Calculated properties

cesium lithium cadmium chloride CsLi2Cd2Cl7 (space group I4/mmm, #139) by r2SCAN+rVV10 → average net Bader charge per Cs atom 0.88 e, average net Bader charge per Li atom 0.92 e, average net Bader charge per Cd atom 1.23 e, average net Bader charge per Cl atom -0.74 e
Al7BN8 (space group Cm, #8), Cr_Al defect, site 4b, x/a = 0.34, y/b = 0.24, z/c = 0.17 by r2SCAN with HSE06 band edges → trap level Et − Ev (0/-) 3.62 eV, trap depth Ec − Et (0/-) 1.47 eV, trap level Et − Ev (-/2-) 4.58 eV, trap depth Ec − Et (-/2-) 0.50 eV
K3TaSeTe3 (space group R3m, #160) by revM11 → theoretical lowest direct bandgap 6.282 eV
Ba2TiOF6 (space group Cc, #9) by r2SCAN+U+rVV10 → average volume per atom 15.1 Å³/atom; vs experimental value: volume 15.49 Å³/atom (diffraction)
CuIn2PS2 (space group I-4m2, #119), C_P defect by hybrid DFT (HSE06) → trap level Et − Ev (0/-) 0.05 eV, trap depth Ec − Et (0/-) 0.93 eV
magnesium rhodium palladium silicide Mg4RhPdSi2 (space group P-6m2, #187) by DFT (r2SCAN) → average interband ε₂ between 800 and 2500 nm 15
TiCuAg (space group P4/nmm) by DFT (r2SCAN) → unscreened Drude plasma energy 3.81 eV, lowest bare plasma energy over all polarisations 3.33 eV, lowest-energy plasmon 10.50 eV, localized surface plasmon resonance quality factor −ε1/ε2 at 633 nm 0.48, fraction of incident sunlight absorbed by an opaque specimen 35 %, luminous transmittance T_lum for a 10 nm thin film 19 %
Ca2V2O7 (space group P-1), (001) surface, ending in O over O and O, from the bulk band edges by hybrid DFT (HSE06) → surface electron affinity (EA) 4.78 eV
MnAlTeO6 (space group C2/c, #15) by r2SCAN+U → 5p-projected electron count per Te site in the occupied bands 1.2, centre of gravity of the occupied Te 5p states with respect to the top of the valence band -5.93 eV, 2p-projected electron count per O site in the occupied bands 5.1, centre of gravity of the occupied O 2p states with respect to the top of the valence band -3.18 eV
intermetallic La5Cu3 (space group P4/mmm, #123) by DFT (r2SCAN) → bulk modulus under hydrostatic loading 40.3 GPa
Hf2ON2 (space group P1, #1), N_i defect by r2SCAN with HSE06 band edges (remark: further charges may be stable) → trap level Et − Ev (0/-) 1.61 eV, trap depth Ec − Et (0/-) 1.55 eV
Sr6MgRu2O12 (space group C2/m), at 600 K by DFT (r2SCAN) → κ_lat 1.9 W/m·K, kL (no isotope scattering) 1.9 W/m·K, phonon thermal conductivity for a grain size of 100 nm 1.7 W/m·K, lattice thermal diffusivity 0.67 mm²/s, CV 2.84 MJ/(m³ K), heat-capacity-weighted phonon–phonon linewidth in per cent of frequency 7.0